DFT results

wurtzite aluminium nitride in P63mc, hexagonal ((0001)-plane biaxial strain: +2.4%, cell clamped out of plane) was studied in MEAM (force field), where its strain energy equals 18.69 meV per atom and its average in-plane stress (σxx + σyy)/2 (tensile > 0) equals 11.19 GPa.

Within r²SCAN+rVV10, CaRu2Si2 in I4/mmm (element: Ca) is found to have an electric field gradient Vzz at the Ca site of -3.76 10²¹ V/m², a Ca quadrupolar asymmetry parameter ηQ of 0.00, a ⁴³Ca quadrupolar coupling constant of 3.71 MHz and a frequency of the highest ⁴³Ca NQR transition of 0.80 MHz.

Hf2TaNbC4 in P4/mmm, tetragonal was studied in MACE-MPA-0 (machine-learned potential), where its wavenumber of the lowest-lying optical phonon at the Brillouin zone centre (negative if imaginary) equals 111.8 cm^-1.

TiCl2 (titanium(II) chloride) in Fm-3m, cubic was studied in rSCAN, where its net magnetization equals 0.67 μB/atom.

Tl2SnI4 in Pbam was studied in DFT-HSE06, where its calculated minimum direct band gap equals 2.78 eV.

Measurements on CdTe (phase not stated) find a bulk modulus of 42.4 GPa (298 K, adiabatic, from measured elastic constants). Within DFT-PBEsol, CdTe in Cmc21 is found to have a bulk modulus of 41 GPa.

Within r²SCAN, of the electrons alone, at long wavelengths, TlSc(SO4)2 in P-3m1, trigonal is found to have an optical birefringence of 0.019 and a n of 1.684.

Within DFT-r2SCAN, Ca2YN2 in P63/mmc, hexagonal is found to have a net magnetization of 0.00 μB/atom.

Within r²SCAN+D4, AgI (silver monoiodide) in P-3m1, trigonal is found to have a smallest energy separation to the next band among states near the valence band maximum of 0.00 eV, a hole effective mass in the lightest direction of 1.94 m0, a highest hole effective mass in any crystal direction of 2.26 m0, a splitting between the top two valence bands at the VBM of 0.00 eV and an average in-plane electron effective mass of 0.31 m0.

TbOI in P4/nmm, tetragonal was studied in r²SCAN+rVV10, where its E_f equals -3.08 eV per atom.

CaAuF5 in P-1, triclinic was studied in DFT-r2SCAN, where its mass per unit volume equals 4.64 g/cm^3 and its cohesive energy (E_coh) equals 3.89 eV per atom.

PbF3 in P42/mcm, tetragonal was studied in DFT-r2SCAN, where its net magnetization equals 0.00 μB/atom.

MgPSe3 in R-3, rhombohedral was studied in r²SCAN+rVV10, where its E_f equals -0.73 eV per atom.

Within DFT-r2SCAN, Na5Li4Ta3S12 in P2/c is found to have a net magnetization of 0.00 μB/atom.

Within r²SCAN+rVV10, a Pb(Ti) center in TiZrCN in P4/mmm, tetragonal (1/8 substitution) is found to have a DOS near EF (about ±0.4 eV) of 0.304 states/eV per atom.

Sn3TeSe5 in P31m was studied in r²SCAN+rVV10, where its E_exfol equals 16.8 meV/Å².

LiFe3O6 in P-31m, trigonal was studied in r²SCAN+U, where its E_f equals -1.46 eV per atom.

Within PET-MAD, harmonic, on a structure that the potential relaxed and DFT didn't, AcAlCl6 in C2 is found to have a lowest Γ-point optical phonon frequency from a machine-learned potential (negative if imaginary) of 31 cm^-1, an ω_max(Γ) (MLIP, no LO-TO splitting) of 501 cm^-1, a lowest vibrational wavenumber among modes that double the unit cell (machine-learned force field, negative when imaginary) of 15 cm^-1, a most negative phonon frequency (MLIP, 0 if no imaginary modes) of 0 cm^-1, a MLIP maximum phonon frequency of 518 cm^-1 and a MLIP-predicted mean phonon wavenumber of 171 cm^-1.

antifluorite dirubidium selenide was studied in DFT-HSE06, where its calculated minimum direct band gap equals 2.98 eV.

In experiments on PbSe (Fm-3m), the volume is 28.45 Å³/atom (120 K, diffraction). Within DFT-r2SCAN, clausthalite (lead monoselenide) is found to have a volume of 29.5 A^3/atom.

Within r²SCAN+U, ZnCoO2 in Pna21, orthorhombic is found to have a mass per unit volume of 5.45 g/cm^3 and a ΔE vs. competing phases of 5 meV per atom.

Within DFT-PBEsol, Zr3Ni16Ru4P6 in Cm, monoclinic is found to have an E_f of -0.64 eV per atom.

Within r²SCAN+rVV10, Sr4IrPt3 in P-3m1 is found to have an E_f of -0.64 eV per atom.

Within DFT-r2SCAN, Li2RuNbO6 in R3, rhombohedral is found to have an E_f of -2.11 eV per atom.

Within DFT-r2SCAN, a (010) slab of Cd2GeO4 (cadmium orthogermanate) in Pna21, orthorhombic is found to have a surface ionization potential (semilocal DFT) of 7.74 eV and a CBM depth below vacuum (semi-local functional) of 6.31 eV.

Within GFN1-xTB (tight binding), Ti3NbN4 in P4/mmm, tetragonal is found to have a wavenumber of the lowest-lying optical phonon at the Brillouin zone centre (negative if imaginary) of 119.5 cm^-1.

NaTaTe2 in P21/m, monoclinic was studied in r²SCAN+rVV10, where its mass per unit volume equals 7.65 g/cm^3, its ΔE vs. competing phases equals 45 meV per atom, its cohesive energy (E_coh) equals 4.25 eV per atom and its density of states at the Fermi energy equals 0.22 per eV per atom.

Within DFT-PBE, InAlPAs in R3m (+6.75% shear strain between [1-100] and [0001]) is found to have a calculated band gap of 0.58 eV.

CrB-type niobium monoboride (uniaxial strain ∥ [010]: -1%) was studied in SevenNet-0 (machine-learned potential), where its wavenumber of the lowest-lying optical phonon at the Brillouin zone centre (negative if imaginary) equals 131.8 cm^-1.

Within DFT-PBEsol, IrRhAl2 in P3m1, trigonal is found to have a volume of 14.3 A^3/atom.

Within DFT-r2SCAN, Ti2VMnOs4 in P4/mmm, tetragonal is found to have a volume of 14.1 A^3/atom.

Within PET-OMAD-S (machine-learned potential), ScIn3N4 in Pm-3m, cubic is found to have a volume of 12.3 A^3/atom.